{"formula": "Li2NiO2F", "sg": "C2/m", "xc": "r2SCAN+U", "shear modulus [GPa]": 74, "Young's modulus [GPa]": 182}
{"formula": "Sn2HgSeTe2", "sg": "Imm2", "xc": "r²SCAN", "remark": "doubtful", "lattice constant c [Å]": 13.63}
{"formula": "Ga2B2As3Sb", "sg": "P3m1", "case": "-2% biaxial strain in the (10-10) plane", "xc": "PET-MAD-S 1.6 (machine-learned potential)", "volume [Å³/atom]": 18.7}
{"formula": "Sb2S3", "sg": "R-3m", "xc": "r2SCAN+rVV10", "bulk modulus [GPa]": 37, "experiment": "Sb2S3 (Pnma): bulk modulus = 27.2 GPa (300 K, synchrotron powder XRD)"}
{"formula": "Hf2Ga", "sg": "I4/mcm", "case": "dilute solid solution of copper", "xc": "r²SCAN", "remark": "it replaces Ga", "heat of solution at saturation [eV]": 0.43, "change of volume [Å³ per solute atom]": -3.0}
{"formula": "a-SiO2-P2O5 (molar ratio 93:7)", "xc": "r2SCAN+rVV10", "remark": "a learned potential made the glass; the cells have voids; this method failed its lab check; its conductivities tend to be low", "Allen-Feldman thermal conductivity (100 K) [W/(m K)]": 0.426, "Allen-Feldman thermal conductivity (150 K) [W/(m K)]": 0.592, "Allen-Feldman thermal conductivity (200 K) [W/(m K)]": 0.708, "Allen-Feldman thermal conductivity (250 K) [W/(m K)]": 0.794, "Allen-Feldman thermal conductivity (400 K) [W/(m K)]": 0.948, "Allen-Feldman thermal conductivity (500 K) [W/(m K)]": 1.00}
{"formula": "Hf4Ti4BiAsSb2", "sg": "Amm2", "xc": "GGA-PBEsol", "density of states within about 0.4 eV of the Fermi level [states/eV per atom]": 0.663, "shear modulus (Hill average) [GPa]": 44.35, "Young's modulus (Hill average) [GPa]": 119.6, "highest zone-centre vibration of the computed cell [cm⁻¹]": 318.5, "Poisson's ratio (Hill average)": 0.348, "longitudinal speed of sound in a polycrystal [km/s]": 4.300}
{"formula": "NaMnO2", "sg": "C2/c", "xc": "r²SCAN", "shear modulus [GPa]": 46, "Young's modulus [GPa]": 122}
{"formula": "Na2PtO2(001) (Immm)/CaCl2(110) (Pnnm) junction", "xc": "r2SCAN+rVV10", "work of separation [J/m²]": 0.542, "shortest distance across [Å]": 2.30, "interface dipole [eV]": -2.28}
{"formula": "Pb2O3", "sg": "R-3", "case": "at 600 K", "xc": "r2SCAN+rVV10", "median free path (heat carriers) [nm]": 17, "median speed (heat carriers) [km/s]": 1.7, "median lifetime (heat carriers) [ps]": 8.5}
{"formula": "La3ThRu6Os2", "sg": "R-3m", "case": "(02-21) surface", "xc": "r²SCAN", "remark": "on (02−21), next to Ru", "transition-state energy for splitting CH4 in r2SCAN [eV]": 0.03}
{"formula": "Al3BN4", "sg": "Cm", "xc": "r²SCAN", "theoretical least direct gap [eV]": 4.51}